Task: estimate the MS2 result for TiAl$_2$O$_5$ in Pnnm, #58 (pressure: 10 GPa).
Answer: electron effective mass 2.05 electron masses

Q: What does r2SCAN give for Li$_2$O in Fm$\bar{3}$m, #225?
A: The electronic permittivity is 2.74, the ionic permittivity is 4.25, the refractive index is 1.65, the birefringence is 0.000, the reflectance below the gap is 0.061 and the electronic polarisability is 2.09 Å³ per formula unit.
Experiment gives it an electronic permittivity of 2.68 (infrared reflectivity) and a refractive index of 1.644 (cubic, at 589 nm, 298 K).

Q: What does r2SCAN give for the BiSrO$_3$(11$\bar{2}$0) surface in R3, #146 (top layer 2 O, then O and, on the other side, top layer O, then 2 O)?
A: The mean surface energy is 0.72 J/m², the empty surface states below conduction bottom is 0.77 eV and the mean tensile surface stress averaged over directions is 0.4 N/m.

Task: estimate the r2SCAN + spin-orbit coupling result for PtIrMnTa in Pmmm, #47.
Answer: orbital moments (spins along b, Ta) -0.056 μB, orbital moments (spins along b, Mn) 0.027 μB and orbital moments (spins along c, Ta) -0.047 μB

Q: What does HSE06 give for the Ga$_2$In$_3$PSb$_4$(11$\bar{2}$0) surface in R3m, #160 (thickness t = 4.4 Å)?
A: The surface electron affinity is 3.59 eV.

Q: What does r2SCAN+rVV10 give for CuPtBa$_2$ in R3m, #160?
A: The calculated band gap is 0.00 eV.

Task: estimate the r2SCAN result for In$_2$Ag$_7$Mg$_3$ in I4/mmm, #139.
Answer: density 7.98 g/cm³, energy above competing phases 1 meV/atom, cohesive energy 2.65 eV/atom and states at Fermi level 0.25 per eV per atom

Q: What does r2SCAN+rVV10 give for C$_6$H$_{16}$Cl$_2$P$_2$Sn in P$\bar{1}$, #2?
A: The elastic constant (C24) is 0.7 GPa, the elastic constant (C25) is 0.5 GPa, the elastic constant (C26) is 4.4 GPa, the elastic constant (C34) is -3.4 GPa, the elastic constant (C35) is -2.2 GPa and the elastic constant (C36) is 1.4 GPa.

Task: estimate the r2SCAN+rVV10 with HSE06 band edges result for the NiAl(110)/rhombohedral trifluoride-structured AlF$_3$(01$\bar{1}$2) interface.
Answer: electron barrier 2.06 eV

Q: What does r2SCAN give for Zr3BBi in Cmcm?
A: The resistivity times mean free path along worst axis is 26.5 ×10⁻¹⁶ Ω m².

Q: What does r2SCAN+rVV10 give for C$_{22}$H$_{24}$Cl$_2$Cu$_2$F$_2$N$_4$O$_{12}$ in P$\bar{1}$, #2?
A: The mean Bader charge (F) is -0.70 e.

Q: What does r2SCAN+rVV10 give for Y4N2Te3 in P21/c?
A: The nearest neighbours (Y–N) is 2.20 Å and the nearest neighbours (Y–Te) is 3.06 Å.

Task: estimate the HSE06 result for TaGaSrO$_5$ in C2/c, #15 (ε_[010] = +0.75%, uniaxial).
Answer: calculated smallest direct gap 5.263 eV, energy relative to the unstrained cell 0.397 meV/atom and uniaxial stress, positive in tension 1.597 GPa

Q: What does PBEsol give for GaCd$_3$In$_4$Zr$_8$ in I4/mmm, #139?
A: The volume is 20.6 Å³ per atom.

Q: What does r2SCAN give for the ordered Zr$_{0.5}$Ti$_{0.5}$As(11$\bar{2}$0) surface in P$\bar{3}$m1, #164 (thickness t = 3.7 Å) (remark: doubtful)?
A: The density of states within about 0.2 eV of the Fermi level is 0.574 states/eV per atom.

Q: What does r2SCAN give for AuPd$_2$Sc in Pmmn, #59?
A: The colour CIELAB (L*) is 74, the colour CIELAB (a*) is 1, the colour CIELAB (b*) is -2 and the colour CIELAB (C*) is 2.

Task: estimate the r2SCAN result for Pd$_3$La$_2$P in Fmmm, #69.
Answer: electrons per atom (filled shells, P 3p) 3.7 and band centre from the Fermi level (filled shells, P 3p) -3.30 eV

Task: estimate the r2SCAN + spin-orbit coupling result for C$_8$H$_{10}$N$_6$O$_2$ in P2$_1$/c, #14.
Answer: valence spin splitting 0.00 meV, valence spin splitting coefficient α 0.00 eV Å, conduction spin splitting 0.00 meV and conduction spin splitting coefficient α 0.00 eV Å

Q: What does r2SCAN give for NaSr3NbO6 in R-3c (at 300 K)?
A: The frequency below which heat is carried in 100 nm grains (50%) is 72 cm-1 and the frequency below which heat is carried in 100 nm grains (90%) is 210 cm-1.

Task: estimate the r2SCAN and r2SCAN+rVV10 result for InYBa$_2$Te$_5$ in Cmc2$_1$, #36.
Answer: largest Pockels coefficient 5.42 pm/V, largest n3r 120 pm/V and largest n3r over the permittivity along the field 8.34 pm/V

Q: What does HSE06 give for Mn2V3Sb(PO4)6 in P1?
A: The calculated band gap is 3.21 eV.

Q: What does HSE06 + spin-orbit coupling give for valence-band holes in BaP$_4$Te$_2$ in Pnma, #62?
A: The highest power factor over relaxation time (300 K) is 11 ×10¹⁰ W/(m K² s), the highest power factor over relaxation time (600 K) is 16 ×10¹⁰ W/(m K² s) and the highest power factor over relaxation time (900 K) is 17 ×10¹⁰ W/(m K² s).

Task: estimate the HSE06 result for Al$_3$Sc$_2$BN$_6$ in R3, #146 (+3% (0001) biaxial strain, out-of-plane dimension fixed).
Answer: electron effective mass 1.39 electron masses

Task: estimate the r2SCAN+rVV10 result for Ibam Ba2ZnAs2(010) on C2/c LuNbO4(110).
Answer: work of separation 1.09 J/m², shortest distance across 2.55 Å and interface dipole -0.02 eV